Simulation summary

According to PBEsol, the (100) face of Au₂Cu [Pnma] (8.3 Å thick film) has a calculated VBM–CBM gap of 0.0 eV.
According to r2SCAN, PbMg₄SeTe₄ [I4/mmm] (P = 4 GPa) has a calculated VBM–CBM gap of 0.8 eV.
At the r2SCAN+rVV10 level, (CS₂)(S₁₂) [R3̄m] shows a calculated VBM–CBM gap of 2.5 eV.
According to r2SCAN, SrLa [P4/nmm] has a calculated VBM–CBM gap of 0.0 eV.
At the LDA level, Tl₂SrPbBr₆ [R3] shows a calculated VBM–CBM gap of 3.3 eV.
According to LDA, La₄FeCuCo₂Ge₈ [Cm] (P = 5 GPa) has a calculated VBM–CBM gap of 0.0 eV.
At the HSE06 level, Hg₂GeTe₄ [I4̄] shows a calculated VBM–CBM gap of 0.8 eV. Measurements on Hg2GeTe4 (I-4) find a band gap of 0.4 eV (polycrystal, Goldsmid-Sharp estimate from the measured Seebeck maximum).
According to N12-SX, Na₂TlInBr₄ [P2/m] (+3% uniaxial deformation along [100]) has a calculated VBM–CBM gap of 3.4 eV.
According to HSE06, Li₆RuH₈ [Fm3̄m] has a calculated VBM–CBM gap of 2.6 eV.
According to HSE12, TaMoRuPt [Pmmm] has a calculated VBM–CBM gap of 0.0 eV.
According to HSE06, CaMn₃(P₂O₇)₂ [P2₁/c] has a calculated VBM–CBM gap of 5.3 eV.
According to HSE06, Mg₂NF [R3̄m] has a calculated VBM–CBM gap of 2.0 eV.